Simulation summary

At the hybrid DFT (HSE06) level, TaPt$_3$ (Pmmn) shows a volume per atom of 15.5 Å³ per atom. When it is measured, the volume is 15.39 Å³/atom (diffraction).
According to MACE-MPA-0 (machine-learned potential), Ba$_4$TiRu$_3$O$_{12}$ (R-3m) (external pressure of 7.5 GPa) has a volume per atom of 13.3 Å³ per atom.
According to r2SCAN+rVV10 with HSE06 band edges, a Sb self-interstitial in stibnite antimony trisulfide (Pnma) has a zero-phonon transition energy for hole capture by the q = +2 defect of 1.09 eV, a mean energy of the phonons coupled to hole capture by a centre of charge +2 of 33 meV and an emission FWHM at 300 K for hole capture in charge state +2 of 0.36 eV.
At the hybrid DFT (HSE06) level, LiZnGaGeP$_2$S$_2$ (P2) shows a formation energy of -0.69 eV per atom.